Computed values

| crystal | space group | expt. | theory | calculated band gap [eV] |
|---|---|---|---|---|
| EuZn2PN4 | I-42m | - | r2SCAN | 0.0 |
| SrGeO3 | P21/c | SrGeO3 (cubic perovskite, Pm-3m): band gap = 2.8 eV | HSE06 | 5.2 |
| BaWSe4 | I41/amd | - | DD-RSH-CAM | 2.2 |
| Ga2Te3 | Imm2 | Ga2Te3 (sphalerite type, F-43m): band gap = 1.1 eV | HSE06 | 0.9 |